Zr6CrAl2 [P-62m] by r²SCAN => distance to the convex hull 80 meV atom⁻¹, atomization energy per atom 5.17 eV atom⁻¹, DOS at the Fermi level 0.84 per eV per atom, band value of the electronic specific heat coefficient 17.91 mJ/(mol K²), crystallographic density Dx 5.75 g/cm3
monoclinic Ba3Au8Zn3 [C2/m, no. 12] by r²SCAN => distance to the convex hull 65 meV atom⁻¹, atomization energy per atom 3.28 eV atom⁻¹, DOS at the Fermi level 0.33 per eV per atom, band value of the electronic specific heat coefficient 10.8 mJ/(mol K²), crystallographic density Dx 11.12 g/cm3, formation energy with SOC -0.567 eV atom⁻¹
monoclinic Ba8PtIn2 [C2/m, no. 12] by r²SCAN => distance to the convex hull 64 meV atom⁻¹, atomization energy per atom 2.83 eV atom⁻¹, DOS at the Fermi level 0.72 per eV per atom, band value of the electronic specific heat coefficient 18.7 mJ/(mol K²), crystallographic density Dx 5.27 g/cm3, formation energy with SOC -0.392 eV atom⁻¹
A15 Nb3Au by r²SCAN, quasi-harmonic to first order, at constant pressure, with the electrons' part, if any => Cp(300 K) from r2SCAN 101.2 J/(mol K)
monoclinic BaZr2F10 [C2/c, no. 15] by r²SCAN => Cv (T = 50 K) 72 J/(mol K), Cv (T = 100 K) 147 J/(mol K), Cv (T = 200 K) 234 J/(mol K), Cv (T = 298 K) 274 J/(mol K), Cv (T = 600 K) 309 J/(mol K), Cv (T = 1000 K) 318 J/(mol K)
monoclinic Ni8BeGe3 [Pm, no. 6], element: Be by a learned potential, harmonic, at constant volume, without any electrons' part, on a structure that the potential relaxed and DFT didn't => constant-volume heat capacity CV at 298 K (MLIP, harmonic approximation) 272 J/(mol K)
trigonal Ti3VSe3Te5 [P3m1, no. 156] by PBEsol+DMFT => Sommerfeld coefficient γ 25.38 mJ/(mol K²)
Nb3RhCo4Ir4 [P2/m] by PBEsol+DMFT => Sommerfeld coefficient γ 23.66 mJ/(mol K²)
tetragonal Sr2Cu4Sb3As [P-4m2, no. 115] by r²SCAN => distance to the convex hull 16 meV atom⁻¹, atomization energy per atom 3.49 eV atom⁻¹, DOS at the Fermi level 0.31 per eV per atom, band value of the electronic specific heat coefficient 7.3 mJ/(mol K²), crystallographic density Dx 6.73 g/cm3, formation energy with SOC -0.518 eV atom⁻¹
orthorhombic CaCu3Al2 [Cmmm, no. 65] by r²SCAN => distance to the convex hull 12 meV atom⁻¹, atomization energy per atom 3.79 eV atom⁻¹, DOS at the Fermi level 0.37 per eV per atom, band value of the electronic specific heat coefficient 5.28 mJ/(mol K²), crystallographic density Dx 4.91 g/cm3
CuBe2AlO4 [P-3m1] by r²SCAN, quasi-harmonic to first order, at constant pressure, with the electrons' part, if any => Cp(300 K) from r2SCAN 123.2 J/(mol K)
monoclinic Ca4Pd4Ga3 [C2/c, no. 15] by r²SCAN => distance to the convex hull 0.0 meV atom⁻¹, atomization energy per atom 3.81 eV atom⁻¹, DOS at the Fermi level 0.47 per eV per atom, band value of the electronic specific heat coefficient 12.1 mJ/(mol K²), crystallographic density Dx 5.74 g/cm3
cubic titanium nitride (TiN) [F-43m, no. 216] by r²SCAN => mean linear thermal expansivity at 300 K 3.624 ppm/K, Grüneisen parameter at 300 K 0.907, Cp(300 K) 37.46 J/(mol K), entropy S at T = 298.15 K 32.76 J/(mol K); vs expt.: TiN (Fm-3m): heat capacity 37.2 J/(mol K) (300 K), standard entropy 7.24 cal/(mol K) (298 K, nonstoichiometric compound); TiN (δ, Fm-3m): linear thermal expansion coefficient 9.35 10⁻⁶/K (293 to 1273 K)
NbAu [Pmma], on the lattice of NbPt by PBEsol+DMFT => Sommerfeld coefficient γ 3.518 mJ/(mol K²)
triclinic MgIn2(BO3)2 [P-1, no. 2] by r²SCAN => Cv (T = 50 K) 32 J/(mol K), Cv (T = 100 K) 80 J/(mol K), Cv (T = 200 K) 146 J/(mol K), Cv (T = 298 K) 185 J/(mol K), Cv (T = 600 K) 238 J/(mol K), Cv (T = 1000 K) 258 J/(mol K)
tetragonal La2Pd4Ge3As [P-4m2, no. 115] by r²SCAN => distance to the convex hull 65 meV atom⁻¹, atomization energy per atom 4.78 eV atom⁻¹, DOS at the Fermi level 0.63 per eV per atom, band value of the electronic specific heat coefficient 14.8 mJ/(mol K²), crystallographic density Dx 8.44 g/cm3